- SiC (8H, P63mc, Z = 8): volume of the conventional unit cell (measured) 165 Å³
- Eu2Ti2O7 (Fd-3m, 88 atoms per cell, 303 K, powder XRD): volume of the conventional unit cell (measured) 1062 Å³
- Ni2GeO4 (spinel, Fd-3m, Z = 8): volume of the conventional unit cell (measured) 551.4 Å³
- ScAl3C3 (P63/mmc, 14 atoms per cell, diffraction): volume of the conventional unit cell (measured) 163.5 Å³
- Fe9Cu9S16 (P-42m, 34 atoms per cell, diffraction): volume of the conventional unit cell (measured) 603.1 Å³
- Nb3Si (Ti3P type, P42/n, Z = 8, X-ray diffraction): volume of the conventional unit cell (measured) 542.4 Å³
- Li3Au (Fm-3m, 16 atoms per cell, diffraction): volume of the conventional unit cell (measured) 250.3 Å³
- CrSe (B8_1, P63/mmc, Z = 2): volume of the conventional unit cell (measured) 71.96 Å³
- U (γ (bcc), Im-3m, 2 atoms per cell, 1045 K, X-ray diffraction): volume of the conventional unit cell (measured) 44.07 Å³
- Ir2La (C15 Cu2Mg type, Fd-3m, Z = 8): volume of the conventional unit cell (measured) 454 Å³
- MnBr2 (CdCl2 type, R-3m, hexagonal axes, 9 atoms per cell): volume of the conventional unit cell (measured) 244.7 Å³
- PuP (Fm-3m, Z = 4, diffraction): volume of the conventional unit cell (measured) 181.7 Å³